First-principles data

compound & symmetry & case & theory & remark & result & measured \\
\hline
Pt₂B(0001) [P6₃/mmc]/Ti₄O₅(100) [I4/m] & - & - & r²SCAN+rVV10 & - & ideal work of separation 3.15 J m⁻²; d_min (film–substrate) 2.44 angstrom; junction contact potential 2.62 eV & - \\
monoclinic VHg₃S₂F₆ & No. 12 & - & HSE & - & max abs(m) in V atomic spheres 0.77 μ_B & - \\
rhombohedral InCdSbTe & No. 160 & - & DFT-LDA & - & heat of formation -0.23 eV per atom & - \\
cubic RhFeMnGe & No. 216 & (111) in-plane biaxial strain of -2.4%, no out-of-plane cell relaxation & r²SCAN & - & average DOS within approximately ±0.2 eV of the Fermi level 0.575 states/eV per atom; mean carrier speed at the Fermi energy 2.106 10⁵ m/s; spin polarization near the Fermi level 74.44 %; largest local spin magnetic moment μ_spin 3.256 μ_B; orbital part of the moment on the most strongly magnetic element 0.026 μ_B; energy difference ΔE with respect to the unstrained lattice 23.29 meV per atom & - \\
trigonal WTaHfN₃ & No. 156 & - & MS2 & - & V/N 10.6 Å³ per atom & - \\
tetragonal ZnRu₅Ti₄ & No. 123 & - & r²SCAN & - & bulk modulus B0 222 GPa & - \\
tetragonal Ru₂FeMgC & No. 123 & - & HSE & - & calculated E_gap 0.00 eV & - \\
triclinic Ge₂VF₈ & No. 2 & - & HSE & - & calculated E_gap 2.59 eV & - \\
β-hafnium & - & - & r²SCAN & - & V/N 22.2 Å³ per atom & Hf (P63/mmc): volume 22.38 Å³/atom (diffraction) \\
tetragonal Pt₂Ni₅Fe & No. 139 & - & r²SCAN & - & average Bader volume of Fe 10.5 Å³; average Bader volume of Ni 10.9 Å³; average Bader volume of Pt 15.9 Å³ & - \\
triclinic NbCuCO₅ & No. 2 & - & r²SCAN+rVV10 & - & V/N 10.8 Å³ per atom & - \\
orthorhombic Ba₅Sb₂AsO & No. 36 & - & r²SCAN+rVV10 & - & CBM effective mass 2.40 m_e & - \\
Rb4MgF6 & R-3c & at 300 K & r²SCAN & - & third- to second-order force ratio F3/F2 in percent at classical thermal displacements 25; 100 × τ_4ph⁻¹/τ_total⁻¹ for heat-carrying modes 14; percentage contribution of tunneling to thermal conductivity 26 & - \\
tetragonal GaAgCu & No. 129 & - & r²SCAN & - & Ga 4p PDOS per atom integrated over occupied states 2.6; EF-referenced center of mass of the occupied Ga 4p partial DOS -4.13 eV & - \\
C17H12N2O & P-1 & - & r²SCAN+rVV10 shifted to the HSE06 gap & - & calculated absorption onset energy minus bandgap 0.02 eV; absorption threshold for vertical transitions at α = 10 μm⁻¹ 2.66 eV; direct absorption coefficient at 589 nm 0.00 per μm; limiting efficiency of a 0.5-micrometre-thick solar cell based on the direct absorption spectrum 9.6 % & - \\
tetragonal ScTe (scandium monotelluride) & No. 129 & - & r²SCAN+rVV10 & - & V/N 25.1 Å³ per atom & ScTe (P63/mmc): volume 24.71 Å³/atom (293 K, diffraction) \\
orthorhombic BiTaO₄ (bismuth tantalate) & No. 52 & electrons in the conduction band & HSE06+SOC & - & thermoelectric power (TEP) at 600 K with doping of 1e+18 per cubic centimetre -682 μV/K; thermoelectric power (TEP) at 600 K with doping of 1e+19 per cubic centimetre -484 μV/K; thermoelectric power (TEP) at 600 K with doping of 1e+20 per cubic centimetre -290 μV/K; thermoelectric power (TEP) at 600 K with doping of 1e+21 per cubic centimetre -116 μV/K & - \\
cubic GaTiCo₂ & No. 225 & - & r²SCAN+SOC & - & cobalt orbital moment m_orb for S ∥ c 0.036 μ_B; Co orbital moment for magnetization along the a axis 0.038 μ_B & - \\
tetragonal Ag₆GeO₈S & No. 141 & - & r²SCAN & - & rms vibrational amplitude of oxygen in the c direction at 298 K 0.128 angstrom; O RMS displacement ⊥ c at 298 K 0.119 angstrom & - \\
tetragonal AuPdSc₂ & No. 123 & - & r²SCAN & - & unscreened free-carrier plasma energy ħω_p 6.20 eV; lowest of the three principal unscreened plasma energies 6.14 eV; lowest-energy plasmon 11.37 eV; plasmonic quality factor −ε1/ε2 at 633 nm 0.82; solar absorptance at zero transmittance 38 %; light transmittance τv of a 10 nm layer 61 % & - \\
monoclinic GaZn₂Y₂ & No. 12 & - & r²SCAN & - & zz component of the Ga electric-field-gradient tensor in its principal axis system 4.65 ×10²¹ V/m²; Ga quadrupolar asymmetry parameter ηQ 0.09; modulus of the gallium nuclear quadrupole coupling e²Qq/h 19.2 MHz; Ga NQR frequency ν_NQR (highest line) 9.64 MHz & - \\
Ni5ZnAl4 & P4/mmm & - & r²SCAN & - & minimum Ni–Al interatomic distance 2.45 angstrom; minimum Ni–Zn interatomic distance 2.49 angstrom & - \\
trigonal Rb₂UP₂O₈ & No. 147 & - & r²SCAN+U & - & Nv at room temperature 1.2e+21 cm⁻³; energy separation to the next valence band of the same spin 0.18 eV; energy distance to the opposite-spin VBM 1.99 eV & - \\
tetragonal HgCuAgSiSe₄ & No. 82 & F dopant on a Se site, defect formation energy minimized over growth conditions & r²SCAN with HSE06 band edges & further charges may be stable & formation energy (EF = Eg/2) 0.80 eV & - \\